Simulation summary

formula & symmetry & case & method & remark & result \\
\hline
CuAsO4 & C2/m & molybdenum-on-arsenic substitution & r2SCAN+rVV10 with HSE06 band edges & - & transition level above valence band (+1/0) 1.31 eV; transition level below conduction band (+1/0) 0.84 eV \\
rubidium tetrachlorocuprate (Rb2CuCl4) & Cmce & - & r2SCAN0 & - & formation energy -1.7 eV per atom \\
V6InSb & Pm-3 & - & HSE06 hybrid DFT & - & lowest optical phonon at the zone centre (negative if imaginary) 93.02 cm⁻¹ \\
6-manganese tetraphosphide(001) surface & - & top layer P, then P and Mn & r2SCAN meta-GGA & - & outer atoms move out from slab middle (P) -0.04 Å \\
iron orthotitanate (Fe2TiO4) & C2/c & - & r2SCAN+U & One structure of this formula that might lie lower, Fe2TiO4 (from the Materials Project, space group Cm, with 56 atoms in its primitive cell), went uncalculated, so the energy above the hull may be too low & energy above hull 20 meV/atom \\
Pd6PtAu & P4/mmm & - & r2SCAN meta-GGA & - & nearest neighbours (Pd–Pd) 2.76 Å; nearest neighbours (Pd–Pt) 2.76 Å; nearest neighbours (Pd–Au) 2.79 Å \\
Li4Ni3Mn3W2O16 & Cm & - & r2SCAN+U & - & largest atomic moment 3.29 μB; magnetisation 0.04 T; lead of parallel spins over the best other order -28 meV per magnetic atom \\
antimony trisulfide (Sb2S3) & P21/m & - & HSE06+SOC & - & undoped carriers of each sign (900 K) 2.2e+16 per cm³ \\
Pt3Si & C2/m & - & r2SCAN+SOC & The undoped crystal's own electrons and holes change the coefficient by 10 μV/K or more up to 10²¹ per cm³ at 300 K, up to 10²¹ at 600 K and up to 10²¹ at 900 K, and the second set's often at heavier doping and lower temperature too. Those values hang on the overlap, and on giving electrons and holes the same relaxation time & undoped conductivity over relaxation time (300 K) 67 ×10¹⁸ per Ω m s; undoped conductivity over relaxation time (600 K) 76 ×10¹⁸ per Ω m s; undoped conductivity over relaxation time (900 K) 87 ×10¹⁸ per Ω m s \\
Sr3Zn2Al3 & Cmcm & - & r2SCAN meta-GGA & - & formation energy -0.3 eV per atom \\
Sr3TeS2 & P-3m1 & - & r2SCAN+rVV10 & - & shear modulus 30.9 GPa; Young's modulus 76.1 GPa; Poisson ratio 0.23; density 4.16 g/cm³; hydrostatic bulk modulus 47.2 GPa; universal anisotropy index 0.61 \\
MgZn3S4 & P-43m & - & r2SCAN meta-GGA & - & shear modulus 30.5 GPa; Young's modulus 80.3 GPa; Poisson ratio 0.32; density 3.56 g/cm³; hydrostatic bulk modulus 73.1 GPa; universal anisotropy index 0.92 \\
Y2Ag3SnS6 & C2/m & - & r2SCAN meta-GGA & - & interband ε2 (3 eV) 4.4; interband ε2 (5 eV) 10 \\
LiY2RuO6 & C2/m & at 10 GPa & r2SCAN meta-GGA & - & net magnetic moment 0.3 μB per atom \\
In6AlAs7 & Cm & - & HSE06 hybrid DFT & - & computed least direct gap 0.71 eV; computed band gap with spin-orbit coupling 0.60 eV \\
KHg2F7 & Cmmm & - & r2SCAN meta-GGA & - & mean Bader charge (K) 0.94 e; mean Bader charge (Hg) 1.63 e; mean Bader charge (F) -0.60 e \\
BiGaO3 & R-3 & - & r2SCAN+rVV10 & - & quadrupole coupling size (Ga) 4.80 MHz; highest NQR line (Ga) 2.40 MHz; field gradient Vzz (O) 7.50 ×10²¹ V/m²; field gradient's asymmetry (O) 0.86; quadrupole coupling size (O) 4.64 MHz; highest NQR line (O) 1.26 MHz \\
La2IrZn3Ga4 & P-4m2 & - & r2SCAN meta-GGA & - & reflectance (450 nm) 53 %; reflectance (550 nm) 55 %; reflectance (633 nm) 60 %; reflectance (650 nm) 60 % \\
C6H18SSi2 & C2/c & - & r2SCAN+rVV10 & - & energy above hull 22 meV/atom; cohesive energy 4.01 eV/atom; density 1.11 g/cm³ \\
Li3PmTb2S6 & C2/m & - & r2SCAN meta-GGA & - & electrons per atom (filled shells, Pm 5d) 1.8; electrons per atom (filled shells, Tb 5d) 1.8; electrons per atom (filled shells, S 3p) 4.9; band centre from the valence band top (filled shells, S 3p) -1.73 eV \\
Hg2Cd3 & C2/m & - & DFT-LDA & doubtful: it relaxed to a cell whose proportions differ from the given one's by over 8% & volume 21 Å³ per atom \\
GeAs4Se8 & F-43m & - & HSE06 hybrid DFT & - & electronic permittivity 12.9; refractive index 3.59; birefringence 0.000; reflectance below the gap 0.318; electronic polarisability 63.0 Å³ per formula unit \\
Zr4InN2 & P63/mmc & - & Meep, on r2SCAN & - & wire grid's extinction ratio at 365 nm 24.3 dB; wire grid's transmittance at 365 nm 65 % \\
Ca2CoRh2Ir2B4 & Fmmm & - & r2SCAN meta-GGA & - & volume 13 Å³ per atom \\